Simulation summary

* Ba2Bi2O2S3 [C2/m], -0.75% biaxial strain in the (100) plane: PBEsol static εr 37
* SrSnSe2 [P4/mmm]: r2SCAN+rVV10 E_hull 29 meV/atom, crystal binding energy relative to isolated atoms 4.11 eV/atom, density ρ 5.27 g/cm³, DFT+SOC formation energy -1.398 eV/atom
* NbIrS4 [Pmn2_1]: HSE06 calculated smallest direct gap 0.92 eV, calculated E_gap with SO coupling 0.85 eV, calculated smallest direct gap including spin–orbit coupling (SOC) 0.90 eV
* Na2LiAs [P6_3/mmc]: r2SCAN abs(CQ) for Li 0.269 MHz, position of the highest-frequency peak in the lithium NQR spectrum 0.134 MHz, electric field gradient (EFG) Vzz at arsenic nuclei 5.33 ×10²¹ V/m², arsenic electric field gradient (EFG) asymmetry parameter 0.00, abs(CQ) for As 40.1 MHz, position of the highest-frequency peak in the arsenic NQR spectrum 20.0 MHz
* pilsenite (Bi4Te3): r2SCAN+rVV10 orientationally averaged coefficient of linear thermal expansion αL at 300 K from fully quasiharmonic r²SCAN calculations 15.5 ppm/K, r²SCAN fraction of the positive part of CTE(300 K) compensated by modes with γi < 0 0.00 %, adiabatic temperature rise per unit pressure at 300 K from dispersion-corrected r2SCAN 10.35 K/GPa
* HfVTi2N4 [Pmm2]: r2SCAN heat of formation -1.6 eV/atom
* Pnma Co2Si(001) on P63/mmc BaAgSb(10-10): r2SCAN+rVV10 smallest cross-interface atomic separation 2.49 Å, interface dipole potential step ΔV 1.13 eV
* CdSc3(BO3)4 [R32]: r2SCAN Js 0.054 T, spin polarization P at the Fermi energy -99 %
* Ag2NiTi2S6 [P-31m]: r2SCAN shear modulus G 18.7 GPa, elastic modulus (E) 51.6 GPa, ν 0.38, density ρ 4.61 g/cm³, incompressibility K 68.3 GPa, universal elastic anisotropy index 4.6
* V3S4 [P6_3/m]: r2SCAN ΔVZP/V_static 0.73 % of volume, mean atomic volume Vat (T = 300 K) 18.66 Å³ per atom, ρ(300 K) 3.57 g/cm³, static bulk modulus B0 57 GPa, bulk modulus at 0 K 56 GPa, bulk modulus at 300 K 55 GPa; vs measured: volume 16.89 Å³/atom (100 K, diffraction)
* GaTaO4 [Pbcn]: r2SCAN minimum Ta–O interatomic distance 1.91 Å, minimum Ga–O interatomic distance 1.94 Å
* CsCd2Cl5 [P2_1/m], no spin: r2SCAN+rVV10 heat of formation -1.6 eV/atom
* 1T-PtS2, F at the S position (F(S)): r2SCAN+rVV10 with HSE06 band edges donor level (0/+) above Ev 0.46 eV, donor level (0/+) below Ec 0.76 eV
* BaSrZn2 [Pmc2_1]: r2SCAN shear modulus G 8.0 GPa, elastic modulus (E) 21.6 GPa, ν 0.34, density ρ 4.42 g/cm³, incompressibility K 22.9 GPa, universal elastic anisotropy index 0.62
* YScCF2 [P3m1]: r2SCAN root mean square atomic displacement (Y, ∥ c, 298 K) 0.075 Å, rms displacement of Y perpendicular to c at 298 K 0.061 Å, root mean square atomic displacement (Sc, ∥ c, 298 K) 0.073 Å, rms displacement of Sc perpendicular to c at 298 K 0.077 Å, root mean square atomic displacement (C, ∥ c, 298 K) 0.082 Å, rms displacement of C perpendicular to c at 298 K 0.071 Å
* Ni2RhPt9 [P4/mmm]: r2SCAN net spin moment 0.5 μ_B/atom